* YCdAl in P63/mmc: DFT (PBEsol) mean density of states in a window of roughly ±0.2 eV centred on E$_{F}$ 0.708 states/eV per atom
* MnSiO3 in Pbcn: r²SCAN+U maximum phonon frequency 1106 cm⁻¹, arithmetic mean of the phonon frequencies 450 cm⁻¹, T$_{D}$ derived from the average phonon frequency 864 K, maximum phonon gap width Δω$_{max}$ 128 cm⁻¹, ZPVE 83.7 meV atom⁻¹, specific heat at constant volume at 298 K 0.651 J g⁻¹ K⁻¹
* tetragonal MgPt$_{8}$(301) surface in I4/mmm, No. 139: DFT (r2SCAN) surface energy σ 1.7 J m⁻²
* RbLiPb2Cl6 in R3: r²SCAN+rVV10 centre of gravity of the occupied Cl 3p states with respect to the top of the valence band -2.05 eV
* tetragonal Pt$_{4}$Zn$_{3}$Ga in I4/mmm, No. 139: DFT (r2SCAN) modulus of rigidity (G) 73.8 GPa, elastic modulus (E) 197 GPa, Poisson's ratio 0.34, calculated density 15.2 g/cm³, bulk modulus of elasticity 199 GPa, Ranganathan–Ostoja-Starzewski anisotropy index 0.41
* CsPtF$_{6}$, (11$\bar{2}$0) surface slab, thickness: approx. 8 Å, indexing: ordered cell, substitution: Cl for outermost F: hybrid DFT (HSE06) calculated band gap E$_{g}$ 0.0 eV
* GdAu3Al7 in R-3c: DFT (r2SCAN) DOS at E$_{F}$ 0.18 per eV per atom
* In3AlN4 in Cm, In 3d core level, reference: indium, in space group 139: DFT (r2SCAN) core-electron binding energy (CEBE) measured from the VB top 442.99 eV, ΔBE -0.91 eV, initial-state component of the XPS chemical shift -2.05 eV, final-state screening contribution to the chemical shift 1.13 eV
* Ta(100) on WSi$_{2}$(001): r²SCAN+rVV10 work of separation 5.21 J m⁻², minimum atom–atom distance between film and substrate 2.69 Å, work function of the film minus that of the substrate -0.345 eV
* Ir(110) on Zn$_{2}$V$_{2}$O$_{7}$(021): r²SCAN+rVV10 minimum atom–atom distance between film and substrate 1.98 Å, interface dipole -0.488 eV
* CdAl2Se4 in Fd-3m: DFT (r2SCAN) K/G 2.48, compressional wave velocity 4.69 km s⁻¹, v$_{t}$ 2.40 km s⁻¹, mean sound velocity v$_{m}$ 2.69 km s⁻¹, Debye temperature 282 K, minimum lattice thermal conductivity κ$_{min}$ 0.65 W m⁻¹ K⁻¹
* orthorhombic VW$_{2}$B$_{4}$ in Immm, No. 71: DFT (r2SCAN) CIE L* 81, a* coordinate in CIELAB color space 1, b* coordinate in CIELAB colour space 7, CIELAB chroma C* 7
* orthorhombic ZrCoSi in Pnma, No. 62: r²SCAN+DMFT at 600 K with a fixed double counting change in resistivity ρ on lowering the assumed scattering rate from Γ to Γ/10 84 %
* rhombohedral BeAlAsSe in R3m, No. 160: hybrid DFT (HSE06) valence-band N$_{v}$*K* at the HSE06 level 1.2, smallest principal hole effective mass (HSE06) 0.31 m₀, HSE06 hole effective mass along the heaviest direction 2.01 m₀, minimum vertical separation between the two highest valence bands near the VBM (HSE06) 0.16 eV, assured valence-band Fermi surface complexity factor N$_{v}$*K* from HSE06 1.2, assured DOS mass m$_{d}$* for holes from HSE06 0.50 m₀
* θ-Al$_{2}$O$_{3}$ in C2/m, No. 12, molybdenum atom occupying an aluminum lattice site (6-fold site), 1 of 12 replaced: B1WC (remark: doubtful: differences from other cells or methods may come from unequal k-meshes, smearings or other settings) largest local magnetic moment (spin contribution) 2.502 Bohr magnetons
* 6H hexagonal perovskite Ba$_{3}$Cr$_{2}$MoO$_{9}$: r²SCAN+U per-atom electron population of the occupied Ba(5p) states 5.9, centre of gravity of the occupied Ba 5p states with respect to the top of the valence band -11.22 eV, per-atom electron population of the occupied Cr(3d) states 4.1, centre of gravity of the occupied Cr 3d states with respect to the top of the valence band -2.18 eV, per-atom electron population of the occupied Mo(4d) states 3.4, centre of gravity of the occupied Mo 4d states with respect to the top of the valence band -5.22 eV
* ZrTi2H4 in Fd-3m: DFT (r2SCAN) asymmetry parameter of the electric field gradient at H 0.00, H quadrupolar coupling constant C$_{Q}$ (absolute value) 0.020 MHz, highest H NQR frequency 0.015 MHz
* orthorhombic TiCoZn in Cmcm, No. 63: MACE-MPA-0 (machine-learned potential) bulk modulus B$_{0}$ 154 GPa
* hexagonal SrGaSi in P$\bar{6}$m2, No. 187: DFT (r2SCAN) superconducting pairing gap 2.1 meV, relative spread of the superconducting gap 21 %, London penetration depth λ$_{L}$ 100 nm, coherence length 14 nm, electronic heat capacity coefficient renormalised by electron-phonon coupling 11 mJ/(K² mol of formula units), D(E$_{F}$) including both spins 0.33 per eV per atom
* hexagonal SrLa$_{2}$Ge$_{6}$ in P6/mmm, No. 191: DFT (r2SCAN) resistivity–mean free path product along the worst axis 18.0 ×10⁻¹⁶ Ω m²
* Rb2Cu2TiS4 in P42/mcm, at 600 K: DFT (r2SCAN) cubic anharmonic force as a percentage of the harmonic force at classical thermal displacements 30, percent of heat-carrying phonon scattering due to four-phonon processes 23, off-diagonal contribution to lattice thermal conductivity in percent 17
* hexagonal YZnGa in P6$_{3}$mc, No. 186: PET-OMAD-S (machine-learned potential) (remark: without LO-TO splitting) highest optical phonon frequency at Γ 212 cm⁻¹
* monoclinic Sc$_{4}$AuPSe$_{2}$ in P2/m, No. 10: DFT (r2SCAN) electric field gradient (EFG) V$_{zz}$ at phosphorus nuclei 0.36 ×10²¹ V/m², asymmetry parameter of the electric field gradient at P 0.24
* rhombohedral Nb$_{2}$V$_{3}$Ni in R$\bar{3}$m, No. 166: DFT (r2SCAN) ε$_{1}$ at 633 nm 0.71, imaginary part of the dielectric function at 633 nm 34
* tetragonal ordered Cd$_{0.5}$Zn$_{0.5}$SiP$_{2}$ in I$\bar{4}$, No. 82: DFT (r2SCAN) modulus of rigidity (G) 50 GPa, elastic modulus (E) 126 GPa
* monoclinic C$_{10}$H$_{12}$ClNO$_{3}$ in P2$_{1}$, No. 4: r²SCAN+rVV10 shifted to the HSE06 gap threshold energy for direct absorption of 1 per micrometer 4.75 eV, calculated blueshift of the absorption onset from the bandgap 0.00 eV, threshold energy for direct absorption of 10 per micrometer 5.31 eV, direct absorption coefficient at 589 nm 0.00 per μm, ideal solar conversion efficiency of a 0.5 micron thick PV cell without phonon-assisted absorption 0.0 %
* monoclinic Co$_{3}$OF$_{5}$ in P2$_{1}$, No. 4: hybrid DFT (HSE06) maximum absolute local magnetic moment on Co (atomic-sphere integration) 2.86 Bohr magnetons, maximum absolute local magnetic moment on O (atomic-sphere integration) 0.36 Bohr magnetons
* triclinic FeP$_{4}$O$_{11}$ in P$\bar{1}$, No. 2: r²SCAN+U P–O nearest-neighbor distance 1.45 Å, Fe–O nearest-neighbor distance 2.02 Å
* rhombohedral MnIn$_{2}$SnO$_{6}$ in R3, No. 146: r²SCAN+U density-of-states mass of conduction electrons 0.24 m₀, conduction-band effective DOS at room temperature 2.9e+18 cm^-3, energy offset of the next same-spin conduction band 3.27 eV, hole effective mass 5.4 m₀, hole DOS mass m$_{dh}$ 6.4 m₀, effective density of states in the valence band at room temperature 4e+20 cm^-3
* monoclinic NaAs in P2$_{1}$/c, No. 14: DFT (r2SCAN) average Na Bader charge 0.83 e, average As Bader charge -0.83 e
* trigonal BaBi$_{2}$O$_{6}$ in P$\bar{3}$1m, No. 162: DFT (r2SCAN) calculated density 6.853 g/cm³, mean NN distance 2.188 Å, cell parameter a 5.619 Å, cell length c 5.771 Å, mean bond length at the Bi site for 6-fold coordination 2.121 Å [experiment: a = 5.576, c = 5.785 Å (powder, diffraction)]
* SrSn3Sb4 in Pnma, neutral Sr vacancy, Sr-rich: r²SCAN+rVV10 formation energy before relaxation 3.81 eV